{"compound": "HfLi2N2", "space_group": "P-3m1", "method": "r²SCAN0", "theoretical VBM–CBM gap [eV]": 3.96}
{"compound": "SnPtZr", "space_group": "F-43m", "method": "hybrid DFT (HSE06)", "theoretical VBM–CBM gap [eV]": 1.30}
{"compound": "Al4AgMg", "space_group": "C2/m", "method": "DFT (r2SCAN)", "theoretical VBM–CBM gap [eV]": 0.00}
{"compound": "Tb2PrRb3S6", "space_group": "C2/m", "method": "hybrid DFT (HSE06)", "remark": "4f levels left out", "theoretical VBM–CBM gap [eV]": 3.15}
{"compound": "Cu3Ni2Pt", "space_group": "P-6m2", "method": "DFT-PBEsol", "theoretical VBM–CBM gap [eV]": 0.00}
{"compound": "Ga2In", "space_group": "I4/mmm", "system": "+3% uniaxial deformation along [100], cell otherwise fixed", "method": "HSEsol", "theoretical VBM–CBM gap [eV]": 0.00}
{"compound": "ZnAuTi4", "space_group": "P4/mmm", "method": "hybrid DFT (HSE06)", "theoretical VBM–CBM gap [eV]": 0.00}
{"compound": "MnTl3Se4", "space_group": "I-43m", "method": "hybrid DFT (HSE06)", "theoretical VBM–CBM gap [eV]": 0.00}
{"compound": "CuSrO2", "space_group": "Cmcm", "system": "-3.6% strain applied along the [001] axis", "method": "hybrid DFT (HSE06)", "theoretical VBM–CBM gap [eV]": 0.00, "measured": "unstrained CuSrO2 (Cmcm): band gap = 1.42 eV (single crystal, 300 K, polarized absorption)"}
{"compound": "copper(I) perrhenate (CuReO4)", "space_group": "Pbcn", "method": "r²SCAN+U+rVV10", "theoretical VBM–CBM gap [eV]": 0.87}
{"compound": "ordered Hg0.25Cd0.75Se", "space_group": "P-43m", "method": "hybrid DFT (HSE06)", "theoretical VBM–CBM gap [eV]": 1.06}
{"compound": "AgHg8", "space_group": "I4/mmm", "system": "using the Au8Ag cell parameters", "method": "DFT (r2SCAN)", "theoretical VBM–CBM gap [eV]": 0.00}